DFT results

* HfPZr$_2$ (Cmcm, no. 63): r²SCAN formation energy -0.9 eV per atom
* AgAl$_4$Mg (C2/m, no. 12): r²SCAN nearest neighbours (Al–Al) 2.83 Å, nearest neighbours (Ag–Al) 2.84 Å, nearest neighbours (Mg–Ag) 2.88 Å
* Nb$_2$PdPt$_3$ (Pmm2, no. 25): r²SCAN unscreened plasma energy of free electrons 6.14 eV, least unscreened plasma energy over polarisations 3.62 eV, lowest plasmon 12.31 eV, sunlight absorbed by an opaque piece 40 %, daylight through a 10 nm film 18 %, width of hyperbolic range 0.00 eV
* AlInSb$_2$ (I$\bar{4}$2d, no. 122), (001) facet, terminated by half a layer of Sb, with InAl beneath, from the bulk band edges: r2SCAN+rVV10 surface ionization energy 4.9 eV
* CsRb3Zn2H8 (P-3m1): r²SCAN nearest neighbours (Zn–H) 1.63 Å, nearest neighbours (Rb–H) 2.66 Å, nearest neighbours (Cs–H) 2.98 Å
* SiSnTe$_3$ (C2/m, no. 12): r2SCAN+rVV10 calculated least direct gap 0.48 eV, calculated band gap with spin-orbit coupling 0.07 eV
* Al$_3$NiPtRhZr$_3$ (P$\bar{6}$, no. 174): r²SCAN field gradient Vzz (Zr) 4.54 ×10²¹ V/m², field gradient's asymmetry (Zr) 0.09, quadrupole coupling size (Zr) 19.3 MHz, highest NQR line (Zr) 5.79 MHz, field gradient Vzz (Ni) 3.39 ×10²¹ V/m², field gradient's asymmetry (Ni) 0.00
* Mg7Zn3 (P63mc): r²SCAN width of hyperbolic range 0.00 eV, mean interband ε2 from 800 to 2500 nm 85
* HfSiO4 (I41/amd), F on O's site next to P on Si's site: r²SCAN binding energy (positive if they attract) (F_O(+1) + P_Si(+1) → F_O–P_Si(+2)) -1.21 eV
* Na$_3$TaF$_8$ (sodium octafluorotantalate) (C2/c, no. 15): r²SCAN vibrational free energy (50 K) 51 meV/atom, vibrational free energy (100 K) 49 meV/atom, vibrational free energy (200 K) 36 meV/atom, vibrational free energy (298 K) 15 meV/atom, vibrational free energy (600 K) -89 meV/atom, vibrational free energy (1000 K) -284 meV/atom
* Na$_2$Cd(SO$_4$)$_2$ (sodium cadmium sulfate) (C2/c, no. 15), n-type carriers: r2SCAN with spin–orbit coupling highest power factor over relaxation time (300 K) 3.1 ×10¹⁰ W/(m K² s), highest power factor over relaxation time (600 K) 8.5 ×10¹⁰ W/(m K² s), highest power factor over relaxation time (900 K) 15 ×10¹⁰ W/(m K² s)
* BaZrF6 (Cmme), interstitial F: r2SCAN with HSE06 band edges emission width at 300 K (electron capture at charge 0) 0.99 eV
* Ca2InSbAs (P21/m): r2SCAN+rVV10 elastic constant (C44) 28.8 GPa, elastic constant (C55) 25.2 GPa, elastic constant (C66) 26.0 GPa, elastic constant (C15) -3.5 GPa, elastic constant (C25) 5.2 GPa, elastic constant (C35) -5.5 GPa
* TiRhPt3 (C2/m): r²SCAN field gradient Vzz (Ti) -1.05 ×10²¹ V/m², field gradient's asymmetry (Ti) 0.96, quadrupole coupling size (Ti) 6.29 MHz, highest NQR line (Ti) 1.21 MHz, field gradient Vzz (Rh) -3.57 ×10²¹ V/m²
* La2Ir2Zn3 (C2/m): r²SCAN bulk modulus 98 GPa
* La2P3N7 (C2/c), electrons: r2SCAN with spin–orbit coupling Seebeck coefficient at 300 K (doping 1e+18 per cm³) -601 μV/K, Seebeck coefficient at 300 K (doping 1e+19 per cm³) -404 μV/K, Seebeck coefficient at 300 K (doping 1e+20 per cm³) -217 μV/K, Seebeck coefficient at 300 K (doping 1e+21 per cm³) -96 μV/K
* Nb$_4$NiSe$_8$ (P6$_3$/mmc, no. 194): r²SCAN formation energy -1.0 eV per atom
* Bi$_2$O$_3$ (bismuth oxide) (P2$_1$/c, no. 14), $\mathrm{Bi_{i}}$ center, in the growth limit that most favours this defect: r2SCAN with HSE06 band edges (remark: further charges may be stable) formation energy with Fermi level at valence band top (charge +5) -3.50 eV, formation energy with Fermi level at valence band top (charge +4) -2.22 eV, formation energy with Fermi level at valence band top (charge +3) -2.41 eV
* Ca$_2$GaGe$_3$Rh$_4$ (P$\bar{4}$m2, no. 115): r²SCAN quadrupole coupling size (Ga) 9.50 MHz, highest NQR line (Ga) 4.75 MHz
* alpha-calcium hydride: r²SCAN hole mass (along b) 1.3 m_e, hole mass (along a) 1.6 m_e, hole mass (along c) 3.4 m_e
* Al6P5As (C222): r²SCAN electron effective mass 0.32 electron masses
* CuNbNi$_6$ (Cmmm, no. 65), (001)-plane biaxial strain: -1%: PBEsol lowest optical phonon at the zone centre (negative if imaginary) 101.1 cm⁻¹
* HgZn4Te5 (P3m1): SOGGA formation energy -0.3 eV per atom
* In$_6$Ni$_3$Pr (Pmmn, no. 59): r²SCAN absorption of a small sphere in water (400 to 700 nm) 13 μm²/μm³, absorption of a small sphere in water (700 to 1350 nm) 5.5 μm²/μm³
* GaPt$_3$Si$_2$ (P2$_1$/m, no. 11): r²SCAN states at Fermi level with spin-orbit coupling 0.23 per eV per atom
* ε-Ag$_3$Sn (Pmmn, no. 59): r²SCAN mean Bader charge (Ag) -0.08 e, mean Bader charge (Sn) 0.25 e
* Bi$_5$Ga$_2$O$_{12}$ (C2/m, no. 12): r²SCAN volume 14 Å³ per atom
* Sr2CaF6 (Immm): r2SCAN with spin–orbit coupling r2SCAN gap with the coupling 7.65 eV
* Al$_4$Be$_4$CaN$_8$Sr (P4/m, no. 83): an estimate of Ce³⁺'s light (PBEsol ΔSCF and a learned potential's force constants) estimated Stokes shift of Ce³⁺ 0.17 eV, estimated width of each of Ce³⁺'s two emission bands at 300 K 173 meV
* Cm6IrCl11 (C2/m): r2SCAN+rVV10 volume 25 Å³ per atom
* C6H8N10S2Zn (P-1): HSE06 calculated band gap 4.5 eV
* NdCo2P2 (I4/mmm): r²SCAN volume 15 Å³ per atom